In experiments on Mg2Ge (Fm-3m), the band gap is 0.57 eV. We ran HSE06@PBE on antifluorite dimagnesium germanide and found that its calculated band gap is 0.53 eV.

When TiCoH in Pmma, no. 51 is calculated with DFT (r2SCAN), the calculated band gap is 0.00 eV.

In experiments on KSnAs (P63mc), the optical gap is 0.65 eV (from a Tauc plot for an indirect gap, at an unstated temperature, by diffuse reflectance). We ran HSEsol on KSnAs in P6₃mc, no. 186 and found that its calculated band gap is 0.95 eV.

We ran hybrid DFT (HSE06) on NaBaGaH₆ in F4̄3m, no. 216 and found that its calculated band gap is 2.18 eV.

We ran GW (G0W0@r²SCAN) on ZnBe3O4 in Pmn21 and found that its calculated band gap is 7.60 eV.

We ran DFT (r2SCAN) on ScZr₂Ga₂ in P4/mbm, no. 127 and found that its calculated band gap is 0.00 eV.

We ran hybrid DFT (HSE06) on manganous sulfide in P6₃/mmc, no. 194 and found that its calculated band gap is 2.29 eV.

As measured, NaNbO3 (Pbcm) has a band gap of 3.4 eV (approximate typical value). We ran hybrid DFT (HSE06) on ilmenite-type sodium metaniobate and found that its calculated band gap is 5.66 eV.

When CsSrCl3 in Cmcm is calculated with hybrid DFT (HSE06), the calculated band gap is 6.80 eV.

We ran DFT (r2SCAN) on Y₂ZrO₅ in Cmc2₁, no. 36 and found that its calculated band gap is 5.12 eV.

We ran hybrid DFT (HSE06) on ThTiO₄ in P2/c, no. 13 and found that its calculated band gap is 4.67 eV.

When AlBP₂ in R3m, no. 160 ((112̄0) plane strained biaxially by -1.5%) is calculated with PBE0@PBE, the calculated band gap is 1.64 eV.

When ordered AlP₀.₅As₀.₅ in P3m1, no. 156 is calculated with DFT (r2SCAN), the calculated band gap is 2.07 eV.

We ran r²SCANh on RbLuO₂ in P6₃/mmc, no. 194 and found that its calculated band gap is 4.97 eV.

When zinc(II) oxalate in P2₁/c, no. 14 is calculated with hybrid DFT (HSE06), the calculated band gap is 5.14 eV.

When antifluorite disodium selenide is calculated with PBEsol+SOC, the calculated band gap is 1.88 eV.

When Co₃Ni in P6₃/mmc, no. 194 is calculated with DFT-PBE, the calculated band gap is 0.00 eV.

We ran DFT (r2SCAN) on PtCuAl₂ in P6̄m2, no. 187 and found that its calculated band gap is 0.00 eV.

We ran HSE06@PBE on calcite calcium carbonate ((0001) plane strained biaxially by +1.6%) and found that its calculated band gap is 7.26 eV.

In experiments on CsCl (Pm-3m), the band gap is 8.2 eV. When alpha-CsCl in Pm-3m is calculated with GW (G0W0@PBE), the calculated band gap is 7.77 eV.

When Cs₂RhTlH₆ in Fm3̄m, no. 225 is calculated with hybrid DFT (HSE06), the calculated band gap is 2.58 eV.

When a 2D sheet of ZrSn₃S₈ in P2/m, no. 10 (2-layer) is calculated with HSE06@PBE, the calculated band gap is 1.75 eV.

We ran hybrid DFT (HSE06) on KAg₂VO₄ in I4̄2m, no. 121 and found that its calculated band gap is 2.58 eV.

Experiment gives unstrained ReO3 (Pm-3m) a band gap of 0 eV (metallic, no gap). When cubic ReO3 in Pm-3m (-3% biaxial strain in the (111) plane) is calculated with AM05, the calculated band gap is 0.00 eV.